DFT results

## MoTe2 (P-6m2)
hybrid DFT (HSE06) results
remark: doubtful: it includes the strain energy of another functional's geometry
heat of formation: -0.33 eV per atom
lab value: MoTe2 (P21/m): formation enthalpy = -84 kJ/mol (powder, 298.15 K, quoted from O'Hare and Hope)

## CdOI2 (P-3)
r2SCAN+rVV10 results
heat of formation: -0.63 eV per atom

## AlGaCaS4 (P4/nbm)
DFT (LDA) results
remark: doubtful: it includes the strain energy of another functional's geometry
heat of formation: -1.37 eV per atom

## Mo2Er2O7 (P2_1)
r2SCAN+U results
heat of formation: -2.93 eV per atom

## BaAl2 (P6/mmm)
DFT (r2SCAN) results
heat of formation: -0.26 eV per atom

## RhZrHf (I4mm)
DFT (r2SCAN) results
heat of formation: -0.62 eV per atom

## NdSrIO6 (P-31c)
DFT (r2SCAN) results
heat of formation: -2.00 eV per atom

## BiAl4Sb3 (I4mm)
HSE06+D3(BJ) results
heat of formation: 0.03 eV per atom

## Mg4NiGa3 (Pmm2)
DFT (r2SCAN) results
heat of formation: -0.17 eV per atom

## Ga3Sr3Si2SbO14 (P321)
WC results
remark: doubtful: it includes the strain energy of another functional's geometry
heat of formation: -2.48 eV per atom

## Hg3K2Ge2Se8 (Aea2)
r2SCAN+rVV10 results
heat of formation: -0.60 eV per atom

## Nb3GaN6 (F222)
DFT (r2SCAN) results
heat of formation: -0.68 eV per atom